First-principles data

[r2SCAN] SrMgZn11 (space group #12): computed Eg = 0.00 eV
[r2SCAN] V4Mo3Ir (space group #123): resistivity × MFP, worst axis = 10.8 ×10⁻¹⁶ Ω m²
[AM05] Ga2Al3As4Sb (space group #44): computed minimum direct energy gap = 0.711 eV
[DD-RSH-CAM] rutile TiO2 (space group #136), silicon on the oxygen site: photoluminescence linewidth at 300 K for recombination of a valence-band hole with the defect in charge state +3 = 0.72 eV
[r²SCAN with HSE06 band edges] wurtzite AlAs (space group P63mc), Eu on Al's site: (0/-) acceptor level above the valence band = 0.96 eV, (0/-) acceptor level below the conduction band = 1.43 eV
[r²SCAN+rVV10] TiSn2As4 (space group I4/mmm) (remark: the magnetic order is undecided): largest atom-resolved magnetic moment = 0.19 Bohr magnetons, magnetization = 0.02 T, unsigned degree of spin polarisation at EF = 1 %, energy advantage of parallel spin alignment over the best alternative arrangement = 2 meV per magnetic atom
[r2SCAN] Mg4TeSe2S (space group P-4m2): ΔHf = -1.39 eV per atom
[HSE06] C4H12ORe (space group #15): largest absolute integrated magnetization in any Re atomic sphere = 0.38 Bohr magnetons
[HSE06] CaCdZnNAs (space group #11) (remark: doubtful: the cells may differ in a second way, such as a distortion that only some of them made, so their differences needn't come from the stated change): computed Eg = 0.32 eV
[r2SCAN] Sc2Mg2Cu2AuZn (space group #115): G = 41.8 GPa, tensile modulus = 108 GPa, Poisson ratio = 0.29, density ρ = 6.46 g cm⁻³, bulk modulus −V(∂P/∂V) = 87.9 GPa, AU = 1.2
[PBEsol] V3Mn2Fe (space group #123): D(E) averaged from about 0.4 eV below to about 0.4 eV above EF = 0.903 states/eV per atom, near-EF spin polarization = 17.78 %, maximum local spin moment = 0.557 Bohr magnetons
[HSE06] KLi2P (space group #160): computed minimum direct energy gap = 1.086 eV
[DD-RSH-CAM] RbIn5S8 (space group #12), interstitial sulfur (remark: further charges may be stable): (4+/2+) transition level above the valence band = 0.63 eV, (4+/2+) transition level below the conduction band = 2.11 eV, (2+/0) transition level above the valence band = 1.48 eV, (2+/0) transition level below the conduction band = 1.26 eV
[r2SCAN] LaPd9Au3 (space group #12): lightness (L*) = 80, redness (a*) = -1, b* = 3, C* value in CIELAB color space = 3
[r2SCAN] HfSnO4(100) surface (space group #65), terminated by O over HfSnO2, from the bulk band edges: CBM depth below vacuum = 4.78 eV
[r²SCAN+rVV10] K2BaSrI6 (space group #146): distance to the convex hull = 57 meV atom⁻¹, crystal binding energy relative to isolated atoms = 3.31 eV per atom, density ρ = 3.61 g cm⁻³, E_form (SOC) = -1.822 eV per atom
[r2SCAN] BaLa3Au4 (space group Pm): hyperbolic bandwidth = 0.00 eV, mean interband ε″ (800–2500 nm) = 38
[r²SCAN+U] EuGdAuTe3 (space group #11): average spin moment per Eu atom including induced moments = 6.97 Bohr magnetons, average spin moment per Gd atom including induced moments = 6.98 Bohr magnetons
[r2SCAN] Zn1.5Mg0.5PN3 (space group Cmc21), random alloy: mean Zn–N NN distance = 2.04 Å, mean Mg–N NN distance = 2.07 Å
[r²SCAN+rVV10] K2NaOCl (space group #38): magnitude of the Na quadrupole coupling constant = 15.1 MHz, highest pure quadrupole resonance frequency of sodium = 7.56 MHz, Vzz(O) = 2.54 ×10²¹ V/m², ηQ(O) = 0.00, magnitude of the O quadrupole coupling constant = 1.57 MHz, highest pure quadrupole resonance frequency of oxygen = 0.472 MHz
[r2SCAN] La3Zn2Si4 (space group #12): mean net atomic charge of La from Bader analysis = 1.42 e, mean net atomic charge of Zn from Bader analysis = -0.41 e, mean net atomic charge of Si from Bader analysis = -0.86 e
[r2SCAN] La6Mg23C (space group #225): cell volume per atom = 25.6 Å3/atom [expt.: volume 26.03 Å³/atom (298 K, diffraction)]
[r2SCAN] AgGe2AsS6 (space group #15): electron density-of-states effective mass = 1.3 m₀, effective density of states at the conduction band edge at 300 K = 3.5e+19 cm^-3, CB1–CB2 separation = 0.13 eV, valence-band hole effective mass = 0.94 m₀, mdh* = 1.6 m₀, valence band effective density of states Nv at 300 K = 4.8e+19 cm^-3
[r2SCAN] CaIrPtGa2 (space group #129): Drude plasma energy ħΩ_p = 4.54 eV, rms Fermi velocity ⟨v_F²⟩^(1/2) = 6.22 ×10⁵ m/s, ρλ = 15.4 ×10⁻¹⁶ Ω m², lowest Drude plasma frequency = 3.18 eV, maximum plasma frequency = 5.08 eV, product of bulk resistivity and mean free path (ρ0λ) along the optimal axis = 12.4 ×10⁻¹⁶ Ω m²